Calculated properties

Formula, Symmetry, System, Functional, Remark, Result, experiment
titanite-type CaSi2O5, C2/c, at 300 K, DFT (r2SCAN), -, median heat-carrier MFP 33 nm; κ-weighted median phonon speed 4.9 km/s; median lifetime of the phonons responsible for heat conduction 5.9 ps, -
Sr2PtO3, "Immm, no. 71", -, r2SCAN+SOC, "The undoped crystal's own electrons and holes change the coefficient by 10 μV/K or more up to 10¹⁹ per cm³ at 600 K and up to 10²⁰ at 900 K, and the second set's often at heavier doping and lower temperature too. Those values, of which some even have their sign reversed, hang on the gap, and on giving electrons and holes the same relaxation time. r2SCAN usually makes a gap too narrow. HSE06 gives these bands a gap of 1.98 eV", ratio of electrical conductivity to relaxation time at 600 K without doping 0.094 ×10¹⁸ per Ω m s; ratio of electrical conductivity to relaxation time at 900 K without doping 1.1 ×10¹⁸ per Ω m s, -
antifluorite Li2Se, -, -, DFT (r2SCAN), -, Hill-averaged shear modulus GH 27.88 GPa; Young's modulus (Voigt–Reuss–Hill average) 66.00 GPa; elastic stiffness coefficient c11 69.26 GPa; elastic stiffness coefficient c12 17.55 GPa; elastic stiffness coefficient c44 29.32 GPa, -
beta-NaVO3, "Pnma, no. 62", -, r2SCAN+U, -, bulk modulus B 48 GPa, -
"tetragonal MgSiAs2(001) on top of tetragonal MgGeAs2(001), coincidence cell 2", -, -, hybrid DFT (HSE06), not checked against measurements, VBO (MgSiAs2 − MgGeAs2) -0.18 eV; CBO (MgSiAs2 − MgGeAs2) 0.04 eV, -
Ta4AlC3, "P63/mmc, no. 194", -, MS2, -, volume 13 Å³/atom, "volume = 12.64 Å³/atom (293 K, diffraction)"
Co5CrO12, "P-1, no. 2", -, r2SCAN+U+rVV10, -, volume 10 Å³/atom, -
Na2Ni(SeO4)2·2H2O, "P-1, no. 2", at 300 kelvin, r2SCAN+U, -, cubic anharmonic force as a percentage of the harmonic force at classical thermal displacements 18; 4ph percentage of the scattering rate of heat-carrying modes 20, -
m-HfO2, -, (Sn_Hf + Sn_Hf) complex, hybrid DFT (HSE06), some electrons of Sn_Hf–Sn_Hf(-4) may be the host's own; the host may rearrange around Sn_Hf–Sn_Hf(-4), μ_spin(q = -4) 0 μ_B, -
C3H5CuIN3S, "P21/c, no. 14", -, r2SCAN+rVV10, -, bulk modulus B 15 GPa, -
NpB6, "Pm-3m, no. 221", -, DFT (r2SCAN), -, principal EFG component Vzz at the B site -1.13 ×10²¹ V/m²; B-site field-gradient asymmetry parameter 0.03; size of the B NMR quadrupolar coupling CQ 1.11 MHz; highest B NQR frequency 0.555 MHz, -
Pr4O4Se3, "Amm2, no. 38", at 600 kelvin, DFT (r2SCAN), -, phonon frequency below which 50% of the heat is carried 55 cm⁻¹; phonon frequency below which 90% of the heat is carried 309 cm⁻¹, -